* ScTi2B4C [R-3m]: DFT-PBEsol mean atomic volume 9 Å^3/atom
* wurtzite GeC [P63mc, hexagonal], +2% biaxial strain in the (0001) plane: DFT-PBEsol mean atomic volume 12 Å^3/atom
* cubic SrF2 [Fm-3m], -1.6% biaxial strain in the (001) plane: DFT (LDA) mean atomic volume 15 Å^3/atom [experiment: unstrained SrF2 (Fm-3m): volume 16.26 Å³/atom (diffraction)]
* BaCrTe2 [Pmmn]: r²SCAN+rVV10 mean atomic volume 33 Å^3/atom
* trigonal ZrBe2H2 [P-3m1, trigonal]: DFT (r2SCAN) mean atomic volume 8 Å^3/atom
* trigonal Hf4CN2S2 [P-3m1, trigonal]: r²SCAN+rVV10 mean atomic volume 15 Å^3/atom
* orthorhombic Li2SiTe3 [Cmc21, orthorhombic]: r²SCAN+rVV10 mean atomic volume 29 Å^3/atom
* Cs4FeCr3O8 [P-4]: r²SCAN+U mean atomic volume 19 Å^3/atom
* tetragonal TiNbO4 [I-4m2, tetragonal]: DFT-PBEsol mean atomic volume 12 Å^3/atom
* orthorhombic Zr2O3(C4O4) [Cmmm, orthorhombic]: r²SCAN+rVV10 mean atomic volume 15 Å^3/atom
* rhombohedral CoMn2MoO6 [R3, rhombohedral]: r²SCAN+U mean atomic volume 11 Å^3/atom
* orthorhombic NaCN [Imm2, orthorhombic]: DFT (r2SCAN) mean atomic volume 16 Å^3/atom